Simulation summary

Task: estimate the r2SCAN+SOC result for p-type transport in CeHf7O16 (space group P1, triclinic).
Answer: highest power factor over relaxation time (300 K) 7.9 ×10¹⁰ W/(m K² s), highest power factor over relaxation time (600 K) 14 ×10¹⁰ W/(m K² s) and highest power factor over relaxation time (900 K) 15 ×10¹⁰ W/(m K² s)

Task: estimate the r²SCAN result for the (11-21) surface of MgZrIrGa (space group P-3).
Answer: work function 3.25 eV

Q: What does r2SCAN+rVV10 give for RbHgPdCl5 (space group C2/c)?
A: The volume is 28.1 Å³/atom.

Task: estimate the r2SCAN+U result for V3Sb(PO4)4 (space group Pm, monoclinic).
Answer: energy above hull 86 meV/atom, density 3.64 g/cm³ and formation energy with spin-orbit coupling -2.373 eV/atom

Task: estimate the r²SCAN result for Nd3Si2O8Cl (space group Pnma, orthorhombic) (temp. 300 K).
Answer: frequency below which heat is carried in 100 nm grains (50%) 68 cm-1 and frequency below which heat is carried in 100 nm grains (90%) 189 cm-1

Task: estimate the GGA-PBEsol result for Mg2CuAlSe4 (space group I-42m, tetragonal) (+1.5% biaxial strain parallel to (100)).
Answer: theoretical band gap 1.33 eV

Q: What does r²SCAN give for Ti4GaN2 (space group P6_3/mmc, hexagonal)?
A: The volume is 12.7 Å³/atom.

Task: estimate the rev-vdW-DF2 result for tungsten replacing tantalum (next to 3 Mo and 11 Ta) in Ta6Mo (space group R-3m, rhombohedral) (substituted fraction x = 1/24) (remark: doubtful: it includes the strain energy of another functional's geometry).
Answer: substitution energy 0.00 eV

Q: What does r2SCAN with HSE06 band edges give for Zr2Ga on beryllium telluride (110) (remark: this method failed its lab check)?
A: The electron barrier is 1.17 eV and the hole barrier is 1.24 eV.

Q: What does r²SCAN give for Hf6In5Sb (space group Cmmm, orthorhombic)?
A: The resistivity times mean free path along worst axis is 24.3 ×10⁻¹⁶ Ω m².

Task: estimate the r²SCAN result for AgCrSnS3 (space group Cmcm, orthorhombic).
Answer: mean Bader basin volume (Ag) 22.7 Å³, mean Bader basin volume (Cr) 9.9 Å³, mean Bader basin volume (Sn) 20.9 Å³ and mean Bader basin volume (S) 24.4 Å³

As measured, unstrained Mn3Ge (Pm-3m) has an ordered moment of 0.87 μB (powder, for Mn, saturation magnetisation per Mn).
Task: estimate the optB86b-vdW result for L12 Mn3Ge (space group Pm-3m) (-1% biaxial strain in the (001) plane).
Answer: density of states within about 0.2 eV of the Fermi level 1.159 states/eV per atom, mean Fermi velocity 1.849 10⁵ m/s, spin polarisation near the Fermi level 57.29 %, largest spin moment on one atom 1.698 μB, energy relative to the unstrained cell 0.769 meV/atom and mean in-plane stress, positive in tension -1.259 GPa

Task: estimate the r²SCAN result for the 189Os Mössbauer spectrum of Li3SrOsN3 (space group R-3).
Answer: isomer shift against a source of ¹⁸⁹Ir (Os) -1.68 mm/s

Q: What does r²SCAN give for CaGa4S7 (space group Pmn2_1, orthorhombic)?
A: The distance to the next valence band is 0.00 eV.

Q: What does GGA-PBEsol give for Mg3ZrAg4 (space group P4/mmm, tetragonal)?
A: The bulk modulus is 82 GPa.

Q: What does r2SCAN+rVV10 with HSE06 band edges give for interstitial lithium in tin(IV) fluoride (space group I4/mmm, tetragonal) (growth conditions giving the lowest defect formation energy) (remark: further charges may be stable)?
A: The formation energy with Fermi level in mid gap is -0.88 eV.

Task: estimate the r2SCAN+rVV10 result for Ta2Te3 (space group C2/m, monoclinic).
Answer: bulk modulus 43 GPa

Q: What does LDA give for AgIn3As2S2 (space group P-4m2) (at 4.5 GPa) (remark: without LO-TO splitting)?
A: The highest zone-center phonon frequency is 315 cm-1.

Q: What does HSE06+SOC give for BaAlGeF (space group P4/nmm, tetragonal)?
A: The undoped conductivity over relaxation time (300 K) is 38 ×10¹⁸ per Ω m s, the undoped conductivity over relaxation time (600 K) is 44 ×10¹⁸ per Ω m s and the undoped conductivity over relaxation time (900 K) is 48 ×10¹⁸ per Ω m s.

Task: estimate the r2SCAN with HSE06 band edges result for aluminum replacing magnesium in clinopyroxene calcium magnesium metasilicate (growth conditions giving the lowest defect formation energy) (remark: further charges may be stable).
Answer: formation energy with Fermi level at valence band top (charge +1) -4.09 eV and formation energy with Fermi level at valence band top (charge -1) 7.83 eV

Task: estimate the PET-OMat-S (machine-learned potential) result for C49 HfSi2 (space group Cmcm) (+1.5% biaxial strain in the (010) plane, other dimensions held).
Answer: lowest optical phonon at the zone centre (negative if imaginary) 97.55 cm⁻¹

Experiment gives VO2 (monoclinic) a band gap of 0.6 eV (semiconducting phase, approximate value).
Q: What does GW (G0W0 from HSE06) give for rutile vanadium dioxide?
A: The theoretical band gap is 1.57 eV.

Task: estimate the r²SCAN result for the (0001) surface plane of palladium ditelluride (space group P-3m1, trigonal) (slab: large).
Answer: adsorption energy of O by r2SCAN 1.929 eV

Q: What does r2SCAN+U give for Tl2W3MoO12 (space group C2/m, monoclinic)?
A: The energy above hull is 29 meV/atom and the density is 7.52 g/cm³.

Task: estimate the r²SCAN result for CaAu4Cd2 (space group I4/mmm, tetragonal).
Answer: elastic constant (C11) 140 GPa, elastic constant (C12) 83.2 GPa, elastic constant (C13) 65.3 GPa, elastic constant (C33) 146 GPa, elastic constant (C44) 17.0 GPa and elastic constant (C66) 32.3 GPa

Task: estimate the r2SCAN+rVV10 result for NbV2Se2S4 (space group P3m1, trigonal).
Answer: field gradient Vzz (Nb) -7.60 ×10²¹ V/m², field gradient's asymmetry (Nb) 0.00, quadrupole coupling size (Nb) 58.8 MHz and highest NQR line (Nb) 9.80 MHz

Task: estimate the r²SCAN result for Ta2RhAu (space group Pmmm, orthorhombic).
Answer: permittivity at 633 nm (ε1) -6.0 and permittivity at 633 nm (ε2) 25

Task: estimate the r²SCAN result for GdCu4Ag (space group F-43m, cubic).
Answer: highest phonon frequency 268 cm-1, mean phonon frequency 138 cm-1, Debye temperature of the mean phonon frequency 265 K, widest phonon gap 8 cm-1, zero point energy 25.7 meV/atom and isochoric specific heat at 298 K 0.277 J/(g K)

Q: What does r²SCAN give for CrB-type zirconium monosilicide?
A: The vibrational free energy (50 K) is 47 meV/atom, the vibrational free energy (100 K) is 46 meV/atom, the vibrational free energy (200 K) is 35 meV/atom, the vibrational free energy (298 K) is 15 meV/atom, the vibrational free energy (600 K) is -87 meV/atom and the vibrational free energy (1000 K) is -280 meV/atom.

Q: What does r2SCAN+rVV10 with HSE06 band edges give for Te on As's site in BaGa2As2 (space group P21/c) (site 4e at 0.24 0.68 0.05) (remark: further charges may be stable)?
A: The transition level above valence band (+1/-1) is 1.51 eV and the transition level below conduction band (+1/-1) is 0.22 eV.

Q: What does r²SCAN give for SrCuAlGe2 (space group I-4m2, tetragonal)?
A: The field gradient Vzz (Sr) is 1.24 ×10²¹ V/m², the field gradient's asymmetry (Sr) is 0.00, the quadrupole coupling size (Sr) is 9.15 MHz, the highest NQR line (Sr) is 1.53 MHz, the field gradient Vzz (Cu) is -1.50 ×10²¹ V/m² and the field gradient's asymmetry (Cu) is 0.00.

Q: What does r²SCAN give for Sr3Pt4Al4 (space group I-43m, cubic)?
A: The shear modulus is 22.8 GPa, the Young's modulus is 62.5 GPa, the Poisson ratio is 0.37, the density is 7.89 g/cm³, the hydrostatic bulk modulus is 82.5 GPa and the universal anisotropy index is 0.57.